First-principles data

Pt<sub>6</sub>Ni<sub>5</sub>P [Immm, no. 71] by PBEsol+DMFT -> γ<sub>el</sub> 100.20 mJ/(mol K²)
B20-type MnGe by PBEsol+DMFT -> γ<sub>el</sub> 20.50 mJ/(mol K²); vs observed: Sommerfeld coefficient = 16 mJ/(mol K²)
Y<sub>3</sub>NiCu<sub>2</sub>Al<sub>3</sub> [P-62m, no. 189] by PBEsol+DMFT -> γ<sub>el</sub> 17.631 mJ/(mol K²)
Ni5Ag3 [Fmmm], -2.4% uniaxial strain along [100] by PBEsol+DMFT -> γ<sub>el</sub> 129.12 mJ/(mol K²)